Computed values

Calculations on MgNiP2O7 (P-1, #2) with r²SCAN+U yield a highest phonon frequency ω_max of 1251 cm⁻¹, a highest longitudinal-optic mode frequency at the Brillouin zone centre of 1251 cm⁻¹, an arithmetic mean of the phonon frequencies of 507 cm⁻¹, a Debye temperature θ_D from the average phonon frequency of 972 K, a largest phonon DOS gap of 202 cm⁻¹ and a zero-point vibrational energy of 94.2 meV per atom. Calculations on the sodium barium platinum hydride NaBaPtH3 (P63/mmc, #194) with r2SCAN yield an electron DOS mass m_de of 0.65 m0, a N_c at room temperature of 1.3e+19 per cm³, an energy distance from the lowest conduction band to the next of 0.41 eV, a hole mass of 0.90 m0, a DOS effective mass m*_DOS (holes) of 1.9 m0 and an effective density of states for holes at room temperature of 6.6e+19 per cm³. Calculations on Mg5ZnS4Te2 (P3m1) with MACE-MPA-0+D3(BJ) (machine-learned potential) yield a volume of 25.2 Å³ per atom. Calculations on CuSO4 (Pnma) with LAK yield a m_spin(Cu) of 0.75 μB. In the lab, CuSO4 (Pnma) shows an ordered moment of 0.8 μB (CuSO4 type, for Cu, neutron diffraction). With HSE06, we obtain for B4AlN2As3 (R3m) (remark: doubtful) a theoretical bandgap energy of 0.41 eV. With GW (G0W0 from r²SCAN), we obtain for orthorhombic MgSnN2 (start: r²SCAN) a theoretical bandgap energy of 2.61 eV. Measurements on MgSnN2 (alloy, Fm-3m) find a band gap of 2.3 eV. Calculations on intermetallic Mn3Rh4Sn (I4/mmm, #139) with r²SCAN with spin–orbit coupling yield a magnetocrystalline anisotropy constant of -0.15 MJ/m³, an anisotropy energy E_ani of -0.036 meV per magnetic atom and a net spin magnetization of 1.36 T. Calculations on the V_Sr defect in strontium zinc phosphide Sr2ZnP2 (Cmc21, #36) (Wyckoff site 4a, x = 0, y = 0.03, z = 0) with r²SCAN+rVV10 with HSE06 band edges yield a zero-phonon line (ZPL) for electron capture at q = +2 of 0.92 eV, a lattice relaxation energy for electron capture by the +2 charge state of 0.27 eV, a mean phonon energy of the q → q − 1 electron-capture transition with q = +2 of 22 meV, a lower-bound Huang-Rhys factor for capture of an electron by the defect with charge +2 of 12.1, a classical activation energy for non-radiative electron capture by a centre of charge +2 of 0.40 eV and a PL band maximum ħω_max for radiative capture of a CBM electron in charge state +2 of 0.66 eV.